Computed values

r2SCAN meta-GGA run on Li2ZnGe (lithium zinc germanide) (F-43m) finished: energy spacing of the two uppermost valence bands = 0.00 eV
r2SCAN meta-GGA run on ScNbGe (scandium niobium germanide) (P4/nmm) finished: mean atomic volume = 19.0 Å3/atom
r2SCAN+U run on Ca2MnO3(PO4) (Cm) finished: electric field gradient V_zz at Ca = 2.41 ×10²¹ V/m², asymmetry parameter of the electric field gradient at Ca = 0.78, magnitude of the Ca quadrupole coupling constant = 2.38 MHz, position of the highest-frequency peak in the calcium NQR spectrum = 0.476 MHz, electric field gradient V_zz at Mn = 2.42 ×10²¹ V/m², asymmetry parameter of the electric field gradient at Mn = 0.39
r2SCAN+D3(BJ) run on thortveitite-type yttrium disilicate finished: mean atomic volume = 12.9 Å3/atom; vs experiment: volume 12.92 Å³/atom (280 K, diffraction)
r2SCAN meta-GGA run on intermetallic Ca8AuIn2 (C2/m) finished: E_hull = 30 meV per atom, crystal binding energy relative to isolated atoms = 2.70 eV atom⁻¹, calculated density = 3.49 g cm⁻³, energy of formation including the spin-orbit interaction = -0.441 eV atom⁻¹
r2SCAN + spin-orbit coupling run on LaInTeO6 (P-31c), electrons finished: maximum S²σ/τ at 300 K = 2.8 ×10¹⁰ W/(m K² s), maximum S²σ/τ at 600 K = 7.9 ×10¹⁰ W/(m K² s), maximum S²σ/τ at 900 K = 13 ×10¹⁰ W/(m K² s)
r2SCAN + spin-orbit coupling run on C12H8O3S (P-1) finished: spin splitting of the valence band = 0.00 meV, linear spin-splitting coefficient for holes = 0.00 eV Å, conduction-electron spin splitting = 0.00 meV, conduction-band spin-splitting coefficient α = 0.00 eV Å
r2SCAN meta-GGA run on Ni6InAs (P4/mmm) finished: average Bader charge of Ni = -0.07 e, average Bader charge of In = 0.54 e, average Bader charge of As = -0.13 e
r2SCAN meta-GGA run on CaRhN (calcium rhodium nitride) (P4_2/mmc) finished: Rh–N nearest-neighbor distance = 1.87 Å, Ca–N nearest-neighbor distance = 2.55 Å
HSE06 + spin-orbit coupling run on Te2Se (R3m), electrons in the conduction band finished: Seebeck coefficient α for a doping density of 1e+18/cm³ at 300 K = -276 μV/K, Seebeck coefficient α for a doping density of 1e+19/cm³ at 300 K = -112 μV/K, Seebeck coefficient α for a doping density of 1e+20/cm³ at 300 K = -91 μV/K
DFT (PBEsol) run on MgCd3S2Se2 (Fmm2) (remark: doubtful) finished: orientationally averaged electronic relative permittivity ε_r,∞ = 6.192, mean phonon thermal conductivity κ_ph at a temperature of 300 K = 5.421 W m-1 K-1, mean κ_lat of the monoisotopic crystal at T = 300 K = 5.526 W m-1 K-1, n_∞ (orientational average) = 2.488
HSE06 + spin-orbit coupling run on Hg3BeS4 (mercury beryllium sulfide) (I-42m) finished: intrinsic Seebeck coefficient at 900 K with DOS scattering = -745 μV/K
r2SCAN meta-GGA run on YFe2P2 (I4/mmm) (remark: without LO-TO splitting) finished: maximum zone-center phonon frequency (no LO-TO splitting) = 422 1/cm
r2SCAN meta-GGA run on intermetallic In8Ga2Bi (C2/m) finished: spectral reflectance R(λ) at 450 nm = 85 %, spectral reflectance R(λ) at 550 nm = 85 %, spectral reflectance R(λ) at 633 nm = 85 %, spectral reflectance R(λ) at 650 nm = 85 %
r2SCAN meta-GGA run on intermetallic VMo3 (Fm-3m) finished: modulus of rigidity = 109 GPa, Young's modulus E = 287 GPa
HSE06 hybrid DFT run on BeCdGeTe4 (I-4) finished: lowest q = 0 optical phonon frequency ν_opt (minus sign if imaginary) = 53.90 1/cm
r2SCAN meta-GGA run on CaCdO2 (P4/mmm) finished: modulus of rigidity = 69 GPa, Young's modulus E = 177 GPa
HSE06 + spin-orbit coupling run on MgCdTeSe (R3m), p-type conduction finished: maximum S²σ/τ at 300 K = 5.7 ×10¹⁰ W/(m K² s), maximum S²σ/τ at 600 K = 12 ×10¹⁰ W/(m K² s), maximum S²σ/τ at 900 K = 17 ×10¹⁰ W/(m K² s)
r2SCAN meta-GGA run on Ca2HfSnO6 (P21/c), at 600 K finished: lattice thermal conductivity κ_L of an individual 100 nm crystallite along the a axis = 2.6 W m-1 K-1, lattice thermal conductivity along the b axis within a single 100 nm grain = 2.5 W m-1 K-1, lattice thermal conductivity along the c axis within a single 100 nm grain = 2.6 W m-1 K-1
r2SCAN meta-GGA run on intermetallic Hf2RhAu (C2/m) finished: heat of formation = -0.77 eV atom⁻¹
r2SCAN meta-GGA run on Y(CH3ON)2(HCO2)3 (C2) finished: m_e* = 7.80 m0
r2SCAN shifted to the HSE06 gap run on magnesium pyrovanadate (Mg2V2O7) (C2/c) finished: refractive index at 589 nm nearly normal to the bc plane = 1.91, refractive index at 4° from [001] at a wavelength of 589 nm = 1.99, refractive index n_b at 589 nm = 1.99
r2SCAN meta-GGA run on barium digermanate (BaGe2O5) (Cmce) finished: modulus of rigidity = 62.8 GPa, Young's modulus E = 159 GPa, ν = 0.27, calculated density = 6.13 g cm⁻³, bulk modulus B = 106 GPa, universal anisotropy = 1.0
r2SCAN meta-GGA run on L12 NbRu3 (Pm-3m) finished: mean atomic volume = 14.5 Å3/atom